First-principles data

Formula  Symmetry  Case  Theory  Result  observed
MnMoF6  R-3  -  r²SCAN+rVV10  calculated band gap 0.00 eV  -
cubic cesium lead chloride  -  -  r²SCAN+rVV10  elastic constant (C11) 63.1 GPa; elastic constant (C12) 8.4 GPa; elastic constant (C44) 5.4 GPa  C44 = 5.04 GPa (by ultrasound)
Ti5FeZn4  P4/mmm  -  DFT-r2SCAN  log moment slope with log volume 1.75; hydrostatic bulk modulus 119 GPa  -
MnCo3Ga4  P4/mmm, tetragonal  (100) slab, top layer MnCo3, then 4 Ga  DFT-r2SCAN  work function 4.07 eV  -